DFT results

- triclinic AlB₁₂H₁₂ (space group P-1): HSE theoretical Eg^dir 2.04 eV
- Tb3BiO7 (space group Cmcm): HSE (remark: 4f levels left out) theoretical Eg^dir 3.23 eV, theoretical Eg^SOC 2.97 eV
- monoclinic CuMnO₈Se₂ (space group C2/m): HSE theoretical Eg^dir 3.25 eV
- tetragonal F₆HgMg₂ (space group P4₂/mnm): HSE theoretical Eg^dir 5.27 eV
- norsethite barium magnesium carbonate (space group R-3c): GW (G₀W₀@r2SCAN) theoretical Eg^dir 7.90 eV, quasiparticle residue at the top of the valence band 0.80, quasiparticle residue at the bottom of the conduction band 0.86, theoretical Eg^SOC 7.90 eV, theoretical Eg^dir (with SOC) 7.90 eV
- monoclinic Al₂Ca₄O₁₁Si₂ (space group C2): HSE theoretical Eg^dir 6.61 eV
- SrNiF4 (space group I4/mcm): HSE theoretical Eg^dir 5.03 eV
- orthorhombic BrI₂Zr (space group Ama2): HSE theoretical Eg^dir 0.84 eV
- monoclinic AgBr₅GaLi (space group C2/c): HSE theoretical Eg^dir 3.88 eV, theoretical Eg^SOC 3.85 eV
- monoclinic Br₂CdI₂In₂ (space group C2/m): HSE theoretical Eg^dir 2.38 eV, theoretical Eg^SOC 2.22 eV, theoretical Eg^dir (with SOC) 2.37 eV
- C12H20ClN5 (space group P-1): HSE theoretical Eg^dir 4.93 eV, theoretical Eg^SOC 4.93 eV
- triclinic C₂₀H₄₄N₄NiO₄P₂S₄ (space group P-1): HSE theoretical Eg^dir 3.85 eV, theoretical Eg^SOC 3.83 eV
- orthorhombic AuCs₃Pb₄ (space group Pmmn): HSE theoretical Eg^dir 1.18 eV, theoretical Eg^SOC 0.89 eV
- Ba3Zr2S7 (space group P42/mnm): HSE theoretical Eg^dir 1.65 eV, theoretical Eg^SOC 1.58 eV [measured: band gap = 1.28 eV (single crystal, 295 K, photoluminescence peak)]
- monoclinic NaSbS2 (space group C2/c), on the r2SCAN structure: G₀W₀@HSE06 theoretical Eg^dir 2.14 eV [measured: NaSbS2 (alloy, Fm-3m): smallest direct gap = 2.0 eV (film, optical absorption)]
- orthorhombic CsCuF₅Ni (space group Imma): r2SCAN+U theoretical Eg^dir 2.52 eV
- tetragonal MnNbO₆Ra₂ (space group I4/mmm): HSE theoretical Eg^dir 2.90 eV, theoretical Eg^SOC 2.67 eV
- hexagonal B₅Be₆Ca₃FO₁₆ (space group P6₃/m): HSE theoretical Eg^dir 7.73 eV, theoretical Eg^SOC 7.73 eV
- tetragonal BrCl₂GeITl₂ (space group I4mm): HSE theoretical Eg^dir 1.94 eV, theoretical Eg^SOC 1.88 eV, theoretical Eg^dir (with SOC) 1.88 eV
- orthorhombic CuK₂O₇P₂ (space group Pnma): HSE theoretical Eg^dir 4.34 eV
- C20H34N2NiO4P2S4 (space group P-1): HSE theoretical Eg^dir 3.68 eV
- tetragonal Ba₃S₅Ti (space group I4/mcm): HSE theoretical Eg^dir 2.21 eV, theoretical Eg^SOC 2.21 eV
- hexagonal lead(II) oxide (PbO) (space group P6₃mc): HSE theoretical Eg^dir 2.82 eV, theoretical Eg^SOC 2.36 eV, theoretical Eg^dir (with SOC) 2.80 eV [measured: PbO (P4/nmm): smallest direct gap = 2.84 eV (300 K, optical absorption); PbO (phase not stated): band gap = 2.8 eV]
- molybdomenite (lead selenite): HSE theoretical Eg^dir 4.12 eV, theoretical Eg^SOC 3.83 eV, theoretical Eg^dir (with SOC) 3.83 eV [measured: band gap = 3.17 eV]